DFT results

FeMnMg14O16 in Pmmm was studied in r²SCAN+U, where its average partial charge on magnesium by Bader partitioning equals 1.74 e, its average partial charge on manganese by Bader partitioning equals 1.47 e, its average partial charge on iron by Bader partitioning equals 1.39 e and its average partial charge on oxygen by Bader partitioning equals -1.70 e. an Al5Ni3Ru2(100) slab in Cmmm (8.1 Å film) was studied in hybrid DFT (HSE06), where its calculated Eg equals 0.00 eV. Cu3AsS4 in P-43m (+1% uniaxial strain along [110]) was studied in hybrid DFT (HSE06) (remark: doubtful), where its calculated minimum direct energy gap equals 0.844 eV. In experiments on unstrained Cu3AsS4 (Pmn21), the smallest direct gap is 1.44 eV (optical and photocurrent spectra). CaZrAs2O8 in I-4m2 was studied in DFT (r2SCAN) (remark: signs depend on the cell's orientation), where its e15 component of the piezoelectric stress tensor equals 0.46 C m⁻² and its e31 component of the piezoelectric stress tensor equals 0.18 C m⁻².